## TaSi3C4 [Amm2]
DFT-r2SCAN results
a-axis length: 3.147 Å
lattice constant b: 6.412 Å
lattice parameter c: 9.025 Å
ρ_calc: 5.713 g cm⁻³
average nearest-neighbor distance: 1.920 Å
distance from silicon to the closest atom in its first coordination shell: 1.891 Å

## InB3Sb4 [P-4m2, no. 115]
MACE-MPA-0 (machine-learned potential) results
remark: doubtful: it relaxed to a cell whose proportions differ from the given one's by over 8%
lowest zone-center optical phonon frequency (negative if imaginary): 45.81 cm^-1

## LuCoC2 [Amm2, no. 38]
HSE06+D3 results
Debye temperature: 514 K
measured: Debye temperature = 444 K (orthorhombic CeNiC2-type, calorimetric, low temperature specific heat)

## Ga2Al2N3P [Cmm2, no. 35], neutral phosphorus antisite on the nitrogen site (site 2 of 2), relative to the pure elements, supercell of 32 atoms
DFT-HSE06 results
E_f: 1.1 eV

## Ge5Se6 [C2/m, no. 12]
DFT-r2SCAN results
DOS near EF (about ±0.4 eV): 0.403 states/eV per atom
maximum zone-centre vibrational frequency of the computational cell: 212.2 cm^-1

## CuCdPtO4 [Imma]
DFT-r2SCAN results
magnetic moment per atom: 0.0 Bohr magnetons per atom

## KNaBeBr4 [P21/m, no. 11]
r2SCAN+rVV10 results
hole effective mass along [010]: 0.84 m0
hole effective mass along a direction 10° from [101]: 6.0 m0
hole effective mass along a direction 5° from [10−1]: 13 m0

## Ga4SnSb2Te [Fmm2, no. 42]
DFT-PBEsol results
volume per atom: 29 Å^3/atom

## Zr2CoZn3 [R-3m]
DFT-r2SCAN results
hyperbolic window width: 0.00 eV
interband ε2 averaged over 800–2500 nm: 40

## C15H10BrClO3 [P-1, no. 2]
r2SCAN+rVV10 results
C–H nearest-neighbor distance: 1.08 Å
C–O nearest-neighbor distance: 1.21 Å
smallest carbon–carbon separation d_min: 1.38 Å
C–Cl nearest-neighbor distance: 1.74 Å
C–Br nearest-neighbor distance: 1.90 Å

## SrCa5Bi6 [P2/m, no. 10]
r2SCAN+rVV10 results
ρλ figure of merit along the worst transport axis: 61.8 ×10⁻¹⁶ Ω m²

## Zn8S6SeTe [R3m]
DFT-PBEsol results
lowest zone-center optical phonon frequency (negative if imaginary): 27.20 cm^-1
average lattice thermal conductivity at 300 K: 10.38 W/(m K)
lattice thermal conductivity perpendicular to the c axis at 300 K: 11.76 W/(m K)
average κL at 300 K (isotopically pure): 10.91 W/(m K)

## K2InH5 [P4/mmm, no. 123]
RPA@r2SCAN results
E_form: -0.1 eV/atom

## a-SiCNH (atomic ratio Si:C:N:H = 24:31:28:17, density 2.571 g/cm³)
r2SCAN+rVV10 results
remark: a learned potential made the glass; this method failed its lab check; its conductivities tend to be low
thermal conductivity (Allen-Feldman, 100 K): 0.436 W/(m K)
thermal conductivity (Allen-Feldman, 150 K): 0.704 W/(m K)
thermal conductivity (Allen-Feldman, 200 K): 0.908 W/(m K)
thermal conductivity (Allen-Feldman, 250 K): 1.06 W/(m K)
thermal conductivity (Allen-Feldman, 400 K): 1.31 W/(m K)
thermal conductivity (Allen-Feldman, 500 K): 1.39 W/(m K)

## monoclinic titanium monoxide (20-1)/chalcopyrite copper aluminum ditelluride (110)
r2SCAN+rVV10 results
shortest interatomic distance across the interface: 2.59 Å
interface dipole barrier: -1.66 eV

## ZnBeSeS [R3m]
r2SCAN+rVV10 results
magnetic moment per atom: 0.0 Bohr magnetons per atom

## Ca3SiO [Imma]
DFT-r2SCAN results
high-frequency dielectric constant: 14.3
lattice contribution to the permittivity ε_latt: 18.1
refractive index (RI): 3.79
birefringence magnitude: 0.020
sub-bandgap reflectance: 0.339
αe: 20.2 Å³ per formula unit

## NaSrMnBr5 [C2/c, no. 15]
r2SCAN+U+rVV10 results
calculated electronic band gap: 4.2 eV

## Pd8Ga2P [C2/m, no. 12]
DFT-r2SCAN results
reflectance at 450 nm: 49 %
reflectance at 550 nm: 54 %
reflectance at 633 nm: 58 %
reflectance at 650 nm: 58 %

## KNaTe [Pnma]
r2SCAN+rVV10 results
formation energy relative to the convex hull: 0.0 meV atom⁻¹
cohesive energy Ec: 2.73 eV/atom
ρ_calc: 3.16 g cm⁻³
formation energy with SOC: -1.201 eV/atom

## Al [Fm-3m, no. 225], -2.4% axial strain in the [111] direction
LAK results
remark: doubtful: the k-mesh, or the interpolation on it, may be too coarse
elastic strain energy: 4.224 meV atom⁻¹
applied uniaxial stress (σ > 0 for tension): -4.290 GPa

## orthorhombic dinickel silicide (001)/monoclinic scandium niobate (110)
r2SCAN+rVV10 with HSE06 band edges results
remark: this method failed a lab check: a barrier's change between two metals on one substrate
Schottky barrier height for electrons: 1.25 eV
Schottky barrier height for holes: 3.89 eV

## Co2CrAl [P4/mmm, no. 123]
DFT-r2SCAN results
E_form: -0.2 eV/atom

## CsAu3S2 [P-3m1, no. 164]
r2SCAN+rVV10 results
average volume of cesium atoms by Bader partitioning: 36.5 Å³
average volume of gold atoms by Bader partitioning: 27.5 Å³
average volume of sulfur atoms by Bader partitioning: 23.9 Å³